compound & symmetry & method & formation energy [eV/atom] & experiment \\
\hline
BaZn2(BO3)2 & P212121 & r2SCAN & -2.44 & - \\
Ni2Po2Cl & R-3m & r2SCAN & -0.25 & - \\
TiMoN2 & P-6m2 & PBEsol & -1.24 & - \\
HoCuSi & P63/mmc & r2SCAN & -0.73 & - \\
BaSrNb2O6 & Fm-3m & PBEsol & -2.94 & - \\
TaOs3SiB & P-62m & r2SCAN & -0.46 & - \\
YThC2 & R-3m & r2SCAN & -0.26 & - \\
Sr4CaO(O2)4 & I4/mmm & HSE06 & -2.02 & - \\
ZrSiC2 & Pmc21 & PBE & -0.13 & - \\
ordered Hf0.5Zr0.5O2 & I-4m2 & r2SCAN & -3.73 & - \\
ordered Hf0.5Ti0.5O2 & Cmmm & r2SCANh & -3.54 & HfTiO4 (orthorhombic alpha-PbO2 type, disordered, Pbcn): formation enthalpy = -2034 kJ/mol (powder, 298 K, oxide-melt solution calorimetry with tabulated oxide enthalpies) \\
YZr2SbO4 & P4/mmm & r2SCAN & -3.10 & - \\